Calculated properties

PET-OMAD-S (machine-learned potential) run on monoclinic ordered Ta0.75Nb0.25P (C2) finished: Hill-averaged shear modulus G_H = 105.2 GPa, Young's modulus E in the Hill approximation = 267.6 GPa, max. Γ phonon freq. (computed cell) = 401.6 1/cm, mixing energy relative to NbP and TaP in the I41md structure = -1.883 meV/atom, Poisson's ratio (Voigt–Reuss–Hill average) = 0.272, longitudinal wave velocity of the polycrystalline aggregate = 5.742 km s⁻¹
DFT-PBEsol run on rhombohedral ordered In0.5Al0.5N (R3m), +0.5% biaxial strain parallel to (0001) finished: Hill-averaged shear modulus G_H = 74.65 GPa, Young's modulus E in the Hill approximation = 193.4 GPa, elastic stiffness coefficient c11 = 271.9 GPa, elastic stiffness coefficient c12 = 98.77 GPa, elastic stiffness coefficient c13 = 86.34 GPa
PET-OMAD-S (machine-learned potential) run on rhombohedral B6Mo2V (R-3m) finished: Hill-averaged shear modulus G_H = 187.0 GPa, Young's modulus E in the Hill approximation = 447.9 GPa, max. Γ phonon freq. (computed cell) = 901.3 1/cm, Poisson's ratio (Voigt–Reuss–Hill average) = 0.197, longitudinal wave velocity of the polycrystalline aggregate = 8.528 km s⁻¹, S-wave velocity of the polycrystalline material = 5.238 km s⁻¹
PBE+D3(BJ) run on rhombohedral STeW (R3m) finished: Hill-averaged shear modulus G_H = 42.67 GPa, Young's modulus E in the Hill approximation = 103.7 GPa, elastic stiffness coefficient c11 = 195.1 GPa, elastic stiffness coefficient c12 = 36.27 GPa, elastic stiffness coefficient c13 = 20.50 GPa
DFT-PBEsol run on diamond-cubic germanium, under 4.5 GPa finished: Hill-averaged shear modulus G_H = 52.22 GPa, Young's modulus E in the Hill approximation = 130.9 GPa, elastic stiffness coefficient c11 = 138.1 GPa, elastic stiffness coefficient c12 = 63.75 GPa, elastic stiffness coefficient c44 = 65.61 GPa [observed: Ge (Fd-3m): shear modulus 54.5 GPa (isotropic aggregate from single-crystal elastic constants), Young's modulus 131.6 GPa (isotropic aggregate from single-crystal elastic data); Ge (Fd-3m) at ambient pressure: C11 128.9 GPa (single crystal, 300 K); Ge (diamond structure, Fd-3m) at ambient pressure: C12 48.8 GPa (elastic wave velocity); Ge (diamond, Fd-3m) at ambient pressure: C44 67 GPa (single crystal)]
PET-OMAD-S (machine-learned potential) run on tetragonal Ni2Si2Zr (I4/mmm) finished: Hill-averaged shear modulus G_H = 66.99 GPa, Young's modulus E in the Hill approximation = 177.3 GPa, elastic stiffness coefficient c11 = 231.2 GPa, elastic stiffness coefficient c12 = 105.7 GPa, elastic stiffness coefficient c13 = 148.0 GPa, elastic stiffness coefficient c33 = 259.6 GPa
PET-OMAD-S (machine-learned potential) run on HfZr3C4 (Pm-3m) finished: Hill-averaged shear modulus G_H = 143.1 GPa, Young's modulus E in the Hill approximation = 354.5 GPa, max. Γ phonon freq. (computed cell) = 544.6 1/cm, mixing energy relative to ZrC and HfC in the Fm-3m structure = 3.132 meV/atom, Poisson's ratio (Voigt–Reuss–Hill average) = 0.238, longitudinal wave velocity of the polycrystalline aggregate = 7.113 km s⁻¹
PET-OMAD-S (machine-learned potential) run on Zn3CdTe4 (P-43m) finished: Hill-averaged shear modulus G_H = 21.72 GPa, Young's modulus E in the Hill approximation = 56.52 GPa, max. Γ phonon freq. (computed cell) = 179.4 1/cm, mixing energy relative to CdTe and ZnTe in the F-43m structure = 9.249 meV/atom, Poisson's ratio (Voigt–Reuss–Hill average) = 0.301, longitudinal wave velocity of the polycrystalline aggregate = 3.640 km s⁻¹
MACE-MPA-0 (machine-learned potential) run on tetragonal BiGdO8V2 (I-4m2) finished: Hill-averaged shear modulus G_H = 34.93 GPa, Young's modulus E in the Hill approximation = 94.69 GPa, elastic stiffness coefficient c11 = 182.9 GPa, elastic stiffness coefficient c12 = 39.14 GPa, elastic stiffness coefficient c13 = 77.98 GPa, elastic stiffness coefficient c33 = 258.7 GPa
PET-MAD-S 1.6 (machine-learned potential) run on AgCuSn (I4/mmm) finished: Hill-averaged shear modulus G_H = 14.39 GPa, Young's modulus E in the Hill approximation = 40.68 GPa, elastic stiffness coefficient c11 = 104.6 GPa, elastic stiffness coefficient c12 = 49.23 GPa, elastic stiffness coefficient c13 = 68.99 GPa, elastic stiffness coefficient c33 = 140.6 GPa
DFT-PBEsol run on Sn3Si (P-4m2) finished: Hill-averaged shear modulus G_H = 26.81 GPa, Young's modulus E in the Hill approximation = 68.17 GPa, elastic stiffness coefficient c11 = 87.88 GPa, elastic stiffness coefficient c12 = 24.41 GPa, elastic stiffness coefficient c13 = 36.52 GPa, elastic stiffness coefficient c33 = 76.72 GPa
PET-OMAD-S (machine-learned potential) run on CdAg (Pm-3m) finished: Hill-averaged shear modulus G_H = 16.27 GPa, Young's modulus E in the Hill approximation = 46.03 GPa, elastic stiffness coefficient c11 = 90.26 GPa, elastic stiffness coefficient c12 = 89.83 GPa, elastic stiffness coefficient c44 = 53.21 GPa, Poisson's ratio (Voigt–Reuss–Hill average) = 0.415
DFT-PBEsol run on cubic ClF3Rb4 (Pm-3m) finished: Hill-averaged shear modulus G_H = 11.70 GPa, Young's modulus E in the Hill approximation = 29.94 GPa, max. Γ phonon freq. (computed cell) = 217.8 1/cm, mixing energy relative to RbCl and RbF in the Fm-3m structure = 90.18 meV/atom, Poisson's ratio (Voigt–Reuss–Hill average) = 0.280, longitudinal wave velocity of the polycrystalline aggregate = 3.342 km s⁻¹
PET-OMAD-S (machine-learned potential) run on rhombohedral ordered Hg0.5Zn0.5S (R3m) finished: Hill-averaged shear modulus G_H = 22.60 GPa, Young's modulus E in the Hill approximation = 60.79 GPa, elastic stiffness coefficient c11 = 95.82 GPa, elastic stiffness coefficient c12 = 46.27 GPa, elastic stiffness coefficient c13 = 46.66 GPa, elastic stiffness coefficient c33 = 120.7 GPa
PET-OMAD-S (machine-learned potential) run on rock-salt sodium bromide (Fm-3m), under 4 GPa finished: Hill-averaged shear modulus G_H = 16.81 GPa, Young's modulus E in the Hill approximation = 43.95 GPa, elastic stiffness coefficient c11 = 85.68 GPa, elastic stiffness coefficient c12 = 14.27 GPa, elastic stiffness coefficient c44 = 9.60 GPa, Poisson's ratio (Voigt–Reuss–Hill average) = 0.308 [observed: NaBr (Fm-3m) at ambient pressure: Young's modulus 29 GPa; NaBr (NaCl type, Fm-3m) at ambient pressure: C12 9.86 GPa (single crystal, 4.2 K); NaBr (cubic, Fm-3m) at ambient pressure: Poisson's ratio 0.26 (293 K, polycrystal average from single-crystal data); NaBr (rock salt, Fm-3m) at ambient pressure: shear modulus 11.91 GPa (298 K, Hill average of single-crystal elastic constants, ultrasonic pulse); NaBr (rock-salt, Fm-3m) at ambient pressure: C11 38.7 GPa (single crystal, 293 K), C44 9.7 GPa (single crystal, 293 K)]
PET-OMAD-S (machine-learned potential) run on cubic MoTi (Pm-3m) finished: Hill-averaged shear modulus G_H = 17.51 GPa, Young's modulus E in the Hill approximation = 50.70 GPa, elastic stiffness coefficient c11 = 211.4 GPa, elastic stiffness coefficient c12 = 135.7 GPa, elastic stiffness coefficient c44 = 9.84 GPa, Poisson's ratio (Voigt–Reuss–Hill average) = 0.448
PET-OMAD-S (machine-learned potential) run on tetragonal AlIn2Sc (P4/mmm) finished: Hill-averaged shear modulus G_H = 35.35 GPa, Young's modulus E in the Hill approximation = 90.57 GPa, max. Γ phonon freq. (computed cell) = 245.2 1/cm, mixing energy relative to ScAl3 and ScIn3 in the Pm-3m structure = 43.68 meV/atom, Poisson's ratio (Voigt–Reuss–Hill average) = 0.281, longitudinal wave velocity of the polycrystalline aggregate = 4.336 km s⁻¹
PET-OMAD-S (machine-learned potential) run on InGaAl2N4 (P-42m) finished: Hill-averaged shear modulus G_H = 87.16 GPa, Young's modulus E in the Hill approximation = 224.0 GPa, elastic stiffness coefficient c11 = 252.1 GPa, elastic stiffness coefficient c12 = 131.1 GPa, elastic stiffness coefficient c13 = 140.5 GPa, elastic stiffness coefficient c33 = 233.7 GPa
PET-OMat-S (machine-learned potential) run on orthorhombic Mo2NbW (Cmmm) finished: Hill-averaged shear modulus G_H = 97.13 GPa, Young's modulus E in the Hill approximation = 256.9 GPa, Poisson's ratio (Voigt–Reuss–Hill average) = 0.323, longitudinal wave velocity of the polycrystalline aggregate = 5.599 km s⁻¹, S-wave velocity of the polycrystalline material = 2.866 km s⁻¹, Debye temperature Θ_D from the average sound velocity = 375.8 K
PET-OMat-S (machine-learned potential) run on orthorhombic HfN4Ti2Zr (Cmmm) finished: Hill-averaged shear modulus G_H = 137.6 GPa, Young's modulus E in the Hill approximation = 351.1 GPa, Poisson's ratio (Voigt–Reuss–Hill average) = 0.276, longitudinal wave velocity of the polycrystalline aggregate = 7.441 km s⁻¹, S-wave velocity of the polycrystalline material = 4.142 km s⁻¹, Debye temperature Θ_D from the average sound velocity = 619.3 K
rev-vdW-DF2 run on hexagonal BN (boron nitride) (P-6m2), P-6m2 before relaxation finished: Hill-averaged shear modulus G_H = 95.12 GPa, Young's modulus E in the Hill approximation = 232.2 GPa, energy difference ΔE with respect to the zincblende phase = 2.55 meV/atom, Poisson's ratio (Voigt–Reuss–Hill average) = 0.221 [observed: BN (F-43m): Poisson's ratio 0.12 (single crystal, dense-aggregate value from single-crystal elastic constants); BN (cubic, F-43m): shear modulus 409 GPa (isotropic average); BN (α, P63/mmc): Young's modulus 33.73 GPa (ceramic, 298 K, hot-pressed, perpendicular to pressing direction)]
PET-OMAD-S (machine-learned potential) run on AlN (Fm-3m) finished: Hill-averaged shear modulus G_H = 222.2 GPa, Young's modulus E in the Hill approximation = 515.2 GPa, elastic stiffness coefficient c11 = 441.1 GPa, elastic stiffness coefficient c12 = 157.6 GPa, elastic stiffness coefficient c44 = 300.2 GPa, max. Γ phonon freq. (computed cell) = 724.9 1/cm [observed: AlN (P63mc): shear modulus 131 GPa (ceramic, average over several tests, plate impact tests), Young's modulus 345 GPa (298 K)]
PET-OMAD-S (machine-learned potential) run on cubic Ca3Ge2Mg (Pn-3m) finished: Hill-averaged shear modulus G_H = 19.17 GPa, Young's modulus E in the Hill approximation = 49.04 GPa, max. Γ phonon freq. (computed cell) = 231.4 1/cm, mixing energy relative to Mg2Ge and Ca2Ge in the Fm-3m structure = 31.10 meV/atom, Poisson's ratio (Voigt–Reuss–Hill average) = 0.279, longitudinal wave velocity of the polycrystalline aggregate = 4.689 km s⁻¹
GFN1-xTB (tight binding) run on tetragonal B3N2P (I-4m2) finished: Hill-averaged shear modulus G_H = 231.2 GPa, Young's modulus E in the Hill approximation = 542.7 GPa, elastic stiffness coefficient c11 = 621.3 GPa, elastic stiffness coefficient c12 = 54.89 GPa, elastic stiffness coefficient c13 = 151.3 GPa
DFT-PBEsol run on hexagonal diamond silicon finished: Hill-averaged shear modulus G_H = 60.44 GPa, Young's modulus E in the Hill approximation = 149.3 GPa, total energy with respect to the diamond structure = 9.21 meV/atom, Poisson's ratio (Voigt–Reuss–Hill average) = 0.235, H_V (empirical estimate) = 9.127 GPa [observed: Si (Fd-3m): shear modulus 65 GPa (single crystal, approximate), Young's modulus 160 GPa (300 K, nominal value), Poisson's ratio 0.23 (substrate); Si (cubic, Fd-3m): Knoop hardness 1150 kgf/mm² (298 K)]
DFT-PBE run on rock-salt lead selenide (Fm-3m) finished: Hill-averaged shear modulus G_H = 26.70 GPa, Young's modulus E in the Hill approximation = 67.27 GPa, elastic stiffness coefficient c11 = 113.4 GPa, elastic stiffness coefficient c12 = 13.32 GPa, elastic stiffness coefficient c44 = 17.05 GPa, Poisson's ratio (Voigt–Reuss–Hill average) = 0.260 [observed: shear modulus 26.2 GPa (isotropic average of measured elastic constants), Young's modulus 64.3 GPa (polycrystal, PECS sintered, resonant ultrasound spectroscopy), C11 124 GPa (cubic), C12 19 GPa (cubic), C44 15.91 GPa (298 K), Poisson's ratio 0.29 (300 K, from measured sound speeds, ultrasonic pulse-echo)]
PET-OMAD-S (machine-learned potential) run on Ga3BAs4 (P-43m) finished: Hill-averaged shear modulus G_H = 42.34 GPa, Young's modulus E in the Hill approximation = 106.8 GPa, max. Γ phonon freq. (computed cell) = 511.6 1/cm, mixing energy relative to GaAs and BAs in the F-43m structure = 103.1 meV/atom, Poisson's ratio (Voigt–Reuss–Hill average) = 0.262, H_V (empirical estimate) = 6.393 GPa
PET-OMat-S (machine-learned potential) run on tetragonal AsCIn2K (P4mm) finished: Hill-averaged shear modulus G_H = 7.78 GPa, Young's modulus E in the Hill approximation = 21.36 GPa, elastic stiffness coefficient c11 = 40.87 GPa, elastic stiffness coefficient c12 = 37.47 GPa, elastic stiffness coefficient c13 = 18.90 GPa, elastic stiffness coefficient c33 = 31.70 GPa
PET-OMAD-S (machine-learned potential) run on B3 zinc oxide, under 6 GPa finished: Hill-averaged shear modulus G_H = 33.07 GPa, Young's modulus E in the Hill approximation = 93.13 GPa, elastic stiffness coefficient c11 = 190.2 GPa, elastic stiffness coefficient c12 = 158.2 GPa, elastic stiffness coefficient c44 = 53.57 GPa, Poisson's ratio (Voigt–Reuss–Hill average) = 0.408 [observed: ZnO (P63mc) at ambient pressure: Young's modulus 122 GPa (single crystal), Poisson's ratio 0.358 (single crystal); ZnO (hexagonal, P63mc) at ambient pressure: shear modulus 45 GPa (polycrystal, 293 K)]
SevenNet-0 (machine-learned potential) run on tetragonal ordered Sn0.125Si0.875 (P-4m2), constrained to the GeSi7 lattice finished: Hill-averaged shear modulus G_H = 40.66 GPa, Young's modulus E in the Hill approximation = 107.8 GPa, elastic stiffness coefficient c11 = 166.3 GPa, elastic stiffness coefficient c12 = 68.41 GPa, elastic stiffness coefficient c13 = 81.57 GPa, elastic stiffness coefficient c33 = 135.8 GPa